Calculated properties

Task: estimate the r²SCAN result for monoclinic Ga2S3.
Answer: CV,m at 50 K 28.0 J/(mol K), CV,m at 100 K 60.5 J/(mol K), CV,m at 200 K 97.0 J/(mol K), CV,m at 298 K 110.5 J/(mol K), CV,m at 600 K 121.0 J/(mol K) and CV,m at 1000 K 123.5 J/(mol K)
Measurements on Ga2S3 (Cc) find a heat capacity of 112.6 J/(mol K) (monoclinic ordered metal-deficient zinc blende, powder, 298 K, Tian-Calvet and relaxation calorimetry).

Q: What does r2SCAN+rVV10 give for MgBi2Te4 [R-3m]?
A: The CV,m at 50 K is 98.7 J/(mol K), the CV,m at 100 K is 146.3 J/(mol K), the CV,m at 200 K is 166.6 J/(mol K), the CV,m at 298 K is 170.8 J/(mol K), the CV,m at 600 K is 173.6 J/(mol K) and the CV,m at 1000 K is 174.3 J/(mol K).

Task: estimate the r²SCAN result for ZnBaOSe [P3m1].
Answer: CV,m at 50 K 35.6 J/(mol K), CV,m at 100 K 62.8 J/(mol K), CV,m at 200 K 84.0 J/(mol K), CV,m at 298 K 91.6 J/(mol K), CV,m at 600 K 97.6 J/(mol K) and CV,m at 1000 K 98.8 J/(mol K)

Q: What does r2SCAN+rVV10 give for Pb2Se5 [P1]?
A: The CV,m at 50 K is 100.8 J/(mol K), the CV,m at 100 K is 143.5 J/(mol K), the CV,m at 200 K is 164.5 J/(mol K), the CV,m at 298 K is 170.1 J/(mol K), the CV,m at 600 K is 173.6 J/(mol K) and the CV,m at 1000 K is 174.3 J/(mol K).

Task: estimate the r2SCAN+rVV10 result for HfSeS [P21/m].
Answer: CV,m at 50 K 21.6 J/(mol K), CV,m at 100 K 45.0 J/(mol K), CV,m at 200 K 64.2 J/(mol K), CV,m at 298 K 69.6 J/(mol K), CV,m at 600 K 73.5 J/(mol K) and CV,m at 1000 K 74.4 J/(mol K)

Task: estimate the r²SCAN result for Ta2O5 [Cm].
Answer: CV,m at 50 K 20.3 J/(mol K), CV,m at 100 K 51.8 J/(mol K), CV,m at 200 K 99.4 J/(mol K), CV,m at 298 K 127.4 J/(mol K), CV,m at 600 K 158.9 J/(mol K) and CV,m at 1000 K 168.7 J/(mol K)
In the lab, Ta2O5 (phase not stated) shows a heat capacity of 135.1 J/(mol K) (298 K).

Q: What does r²SCAN give for GaScBa2O5 [Imma]?
A: The CV,m at 50 K is 39.6 J/(mol K), the CV,m at 100 K is 95.4 J/(mol K), the CV,m at 200 K is 158.4 J/(mol K), the CV,m at 298 K is 186.3 J/(mol K), the CV,m at 600 K is 212.4 J/(mol K) and the CV,m at 1000 K is 219.6 J/(mol K).

Task: estimate the r2SCAN+U result for MnN2O6 [Pa-3].
Answer: CV,m at 50 K 38.7 J/(mol K), CV,m at 100 K 82.8 J/(mol K), CV,m at 200 K 117.9 J/(mol K), CV,m at 298 K 139.5 J/(mol K), CV,m at 600 K 184.5 J/(mol K) and CV,m at 1000 K 206.1 J/(mol K)

Task: estimate the r²SCAN result for BaLiH3 [Pm-3m].
Answer: CV,m at 50 K 15.5 J/(mol K), CV,m at 100 K 27.0 J/(mol K), CV,m at 200 K 50.0 J/(mol K), CV,m at 298 K 71.0 J/(mol K), CV,m at 600 K 104.5 J/(mol K) and CV,m at 1000 K 116.5 J/(mol K)

Task: estimate the r2SCAN+U result for MnHf(SO4)3 [R3c].
Answer: CV,m at 50 K 68 J/(mol K), CV,m at 100 K 136 J/(mol K), CV,m at 200 K 219 J/(mol K), CV,m at 298 K 274 J/(mol K), CV,m at 600 K 360 J/(mol K) and CV,m at 1000 K 398 J/(mol K)

Q: What does r2SCAN+rVV10 give for KSnC2O4F [P21/c]?
A: The CV,m at 50 K is 46.8 J/(mol K), the CV,m at 100 K is 90.0 J/(mol K), the CV,m at 200 K is 132.3 J/(mol K), the CV,m at 298 K is 154.8 J/(mol K), the CV,m at 600 K is 190.8 J/(mol K) and the CV,m at 1000 K is 208.8 J/(mol K).

Q: What does r²SCAN give for CuSrF4 [I4/mcm]?
A: The CV,m at 50 K is 29.4 J/(mol K), the CV,m at 100 K is 69.6 J/(mol K), the CV,m at 200 K is 113.4 J/(mol K), the CV,m at 298 K is 130.2 J/(mol K), the CV,m at 600 K is 144.0 J/(mol K) and the CV,m at 1000 K is 147.6 J/(mol K).

Q: What does r2SCAN+rVV10 give for Y2Te5O13 [P-1]?
A: The CV,m at 50 K is 82 J/(mol K), the CV,m at 100 K is 192 J/(mol K), the CV,m at 200 K is 324 J/(mol K), the CV,m at 298 K is 392 J/(mol K), the CV,m at 600 K is 464 J/(mol K) and the CV,m at 1000 K is 486 J/(mol K).

Q: What does r²SCAN give for Ca(NH2)2 [P21/c]?
A: The CV,m at 50 K is 14.0 J/(mol K), the CV,m at 100 K is 41.3 J/(mol K), the CV,m at 200 K is 79.8 J/(mol K), the CV,m at 298 K is 99.4 J/(mol K), the CV,m at 600 K is 123.9 J/(mol K) and the CV,m at 1000 K is 138.6 J/(mol K).

Task: estimate the r2SCAN+rVV10 result for NaCl-type CaTe.
Answer: CV,m at 50 K 20.8 J/(mol K), CV,m at 100 K 37.6 J/(mol K), CV,m at 200 K 46.2 J/(mol K), CV,m at 298 K 48.2 J/(mol K), CV,m at 600 K 49.4 J/(mol K) and CV,m at 1000 K 49.8 J/(mol K)

Task: estimate the r²SCAN result for Ta4MnS8 [P63/mmc].
Answer: CV,m at 50 K 57 J/(mol K), CV,m at 100 K 142 J/(mol K), CV,m at 200 K 247 J/(mol K), CV,m at 298 K 285 J/(mol K), CV,m at 600 K 313 J/(mol K) and CV,m at 1000 K 320 J/(mol K)